Calculated properties

compound; symmetry; system; method; remark; result; measured
La6RuRh2Ir; #146; 99Ru Mössbauer spectrum; r²SCAN; -; "isomer shift against Ru metal (Ru) 0.17 mm/s; quadrupole coupling (Ru) -0.40 mm/s; field gradient Vzz (Ru) -5.22 ×10²¹ V/m²; field gradient's asymmetry (Ru) 0.00"; -
CaMg(AsO4)F; #15; substitutional lithium on the magnesium site; r²SCAN with HSE06 band edges; further charges may be stable; "zero phonon line (electron capture at charge 0) 4.55 eV; relaxation energy (electron capture at charge 0) 1.67 eV; mean phonon energy (electron capture at charge 0) 60 meV; lower bound on the Huang Rhys factor (electron capture at charge 0) 28.0; classical barrier to nonradiative capture (electron capture at charge 0) 1.24 eV; emission peak if radiative (electron capture at charge 0) 2.88 eV"; -
Hg2In4Sn3(112) slab; #139; -; r²SCAN; perhaps lowered by a distortion; surface energy 0.2 J/m2; -
KBC5; #38; -; HSE06; -; volume 13 Å³/atom; -
Hf4TiBN4; #87; -; SCAN+rVV10; -; volume 11 Å³/atom; -
α-PbO2-type magnesium fluoride(110) slab; -; terminated by F over Mg; r²SCAN; -; surface energy 0.8 J/m2; -
non-crystalline 44.2Al2O3–29.5ZnO–10.9Na2O–15.5SiO2 (mol%); -; -; r²SCAN+rVV10; a learned potential made the glass; density 3.31 g/cm³; -
alpha-zinc diphosphide; #96; -; r²SCAN; -; "strongest infrared line 231 cm-1; strongest infrared line's intensity 55.6 km/mol; total infrared intensity 222 km/mol; highest polar longitudinal frequency 481 cm-1"; -
Tl2MnScO6; #1; -; r²SCAN; -; "energy above hull 105 meV/atom; cohesive energy 4.67 eV/atom; density 8.15 g/cm³; formation energy with spin-orbit coupling -1.803 eV/atom"; -
ZrCuAl; #157; neutral copper on the aluminum site, periodic cell with 27 atoms; r²SCAN+rVV10; -; density of states within about 0.4 eV of the Fermi level 0.504 states/eV per atom; -
Mg3Pd2Ga4; #12; -; r²SCAN; metallic, and in good metals electrons carry most of the heat; "bulk over shear modulus 2.65; longitudinal sound speed 4.59 km/s; transverse sound speed 2.30 km/s; mean sound speed 2.58 km/s; Debye temperature 299 K; minimum lattice thermal conductivity 0.78 W/(m K)"; -
orthorhombic zinc germanium nitride; #33; -; revPBE; -; "lattice constant a 5.542 Å; lattice constant b 6.535 Å; lattice constant c 5.277 Å"; a = 6.45, b = 5.462, c = 5.193 Å (ordered orthorhombic, wurtzite-derived, powder X-ray diffraction, on the paper's own axes)
AgCuGa2O4; #187; -; HSE06; -; calculated band gap 1.7 eV; -
Sr5Bi2O2; #123; -; r²SCAN+rVV10; -; "lattice thermal conductivity along a at 300 K by the Boltzmann equation in r2SCAN 2.61 W/(m K); lattice thermal conductivity along b at 300 K by the Boltzmann equation in r2SCAN 2.61 W/(m K); lattice thermal conductivity along c at 300 K by the Boltzmann equation in r2SCAN 2.18 W/(m K); free path beyond which half of the heat is carried at 300 K by the Boltzmann equation in r2SCAN 10.8 nm; mean lattice thermal conductivity with one isotope of each element at 300 K by the Boltzmann equation in r2SCAN 2.47 W/(m K); share of the heat-carrying phonons' scattering that is by four-phonon collisions at 300 K by the Boltzmann equation in r2SCAN 8.5 %"; -
4H-silicon carbide; -; arsenic–oxygen complex (As_{Si}–O_{i}); HSE06; -; "transition level above valence band (+1/-1) 2.17 eV; transition level below conduction band (+1/-1) 0.97 eV"; -
CdFe2AsO4; #15; -; r²SCAN+U shifted to the HSE06 gap; -; efficiency of an ideal solar cell 0.5 μm thick by direct absorption 24.3 %; -
Ni4Ga3Si; #146; -; r²SCAN; -; "states at the Fermi level per eV per atom of its element (Ni 3d) 0.28; states at the Fermi level per eV per atom of its element (Ga 4s) 0.040; states at the Fermi level per eV per atom of its element (Ga 4p) 0.14; states at the Fermi level per eV per atom of its element (Si 3p) 0.15"; -
ZrCoCu; Cmcm; -; r²SCAN; -; bulk modulus 165 GPa; -
Zr4AlPN2; #187; -; r²SCAN; -; "interband ε2 (3 eV) 14; interband ε2 (5 eV) 7.0"; -
Sr3Mg2; #123; -; r²SCAN; -; bulk modulus 18 GPa; -
Y12Rh6In; #204; -; r²SCAN; -; electrons outside the atoms per formula unit 1.30; -
WCu2Al; #123; -; PBEsol; -; energy of formation 0.0 eV/atom; -
Cs2CrClBr5; I4mm; spins alternating (001) planes; MGGAC; -; "density of states within about 0.4 eV of the Fermi level 1.321 states/eV per atom; largest spin moment on one atom 2.870 μB"; -
LiHgPS4; I-4; -; r²SCAN; -; "calculated least direct gap 2.81 eV; calculated band gap with spin-orbit coupling 2.67 eV"; -
AmOS; #64; -; r²SCAN; -; "energy above hull 6 meV/atom; cohesive energy 5.13 eV/atom; density 9.08 g/cm³; formation energy with spin-orbit coupling -2.485 eV/atom"; -
Pb3Sn2Se2Te3; #12; -; HISS; -; volume 31 Å³/atom; -
Cu2HgSiSe3S; #8; -; r²SCAN with spin–orbit coupling; The undoped crystal's own electrons and holes change the coefficient by 10 μV/K or more up to 10¹⁹ per cm³ at 600 K and up to 10²⁰ at 900 K, and the second set's often at heavier doping and lower temperature too. Those values, of which some even have their sign reversed, hang on the gap, and on giving electrons and holes the same relaxation time. r2SCAN usually makes a gap too narrow. HSE06 gives these bands a gap of 1.05 eV; "undoped Seebeck coefficient (third, 300 K) -529 μV/K; undoped Seebeck coefficient (third, 600 K) -235 μV/K; undoped Seebeck coefficient (third, 900 K) -139 μV/K"; -
Sc3IrGa2Al3(10-10) slab; #189; 5.7 Å thick film; HSE06; -; density of states within about 0.2 eV of the Fermi level 0.885 states/eV per atom; -
YScPd2; #123; -; r²SCAN; -; "absorption of a small sphere in water (400 to 700 nm) 32 μm²/μm³; absorption of a small sphere in water (700 to 1350 nm) 7.3 μm²/μm³"; -
Cu2MgSn3S8; R-3m; -; r²SCAN; -; "mean Bader charge (Cu) 0.60 e; mean Bader charge (Mg) 1.69 e; mean Bader charge (Sn) 1.66 e; mean Bader charge (S) -0.99 e"; -
MgRh3In2(010) slab; #65; 13.4 Å thick film; PBEsol+DMFT; -; "largest lasting moment of a d shell in the paramagnet 0.061 μB; largest instantaneous moment of a d shell 1.113 μB; mass enhancement of the quasiparticles 1.134"; -
LaYBC2; #107; neutral vacancy on the lanthanum sublattice, 25-atom cell, μi = μi(pure element); r²SCAN; -; defect formation energy 3.1 eV; -